ScHf3N2 [P-3m1]; r2SCAN meta-GGA; formation enthalpy: -1.3 eV per atom
MgGeO3 [R3c]; HSE06 hybrid DFT; mean atomic volume: 9 Å^3/atom [experimental value: MgGeO3 (C2/c): volume 10.88 Å³/atom (293 K, diffraction)]
orthorhombic TaVO5(100) with a monoclinic strontium metasilicate (11-1) overlayer; r²SCAN+rVV10; work of separation: 0.841 J m⁻²; shortest nearest-neighbour distance across the interface: 1.94 Å; interface dipole potential step ΔV: -0.850 eV
Cs6Cr2O7 [P2_1/c]; r²SCAN+U; average volume of cesium atoms by Bader partitioning: 34.3 Å³; average volume of chromium atoms by Bader partitioning: 8.4 Å³; average volume of oxygen atoms by Bader partitioning: 17.9 Å³
TlCeF6 [Fm-3m]; HSE06 hybrid DFT; calculated smallest valence-to-conduction band separation at the same k-point: 1.35 eV; calculated Eg^SOC: 1.08 eV
BaMoFeP2 [I-4m2]; r2SCAN meta-GGA; elastic tensor component C11: 133 GPa; elastic tensor component C12: 71.3 GPa; elastic tensor component C13: 58.6 GPa; elastic tensor component C33: 119 GPa; elastic tensor component C44: 38.0 GPa; elastic tensor component C66: 78.9 GPa
SrRuF6 [R-3m]; r2SCAN meta-GGA; mean atomic volume: 13 Å^3/atom
RbGaSi3O8 [P-1]; r2SCAN meta-GGA; m*h (3° off [111]): 3.5 mₑ; m*h (17° off [1−1−1]): 27 mₑ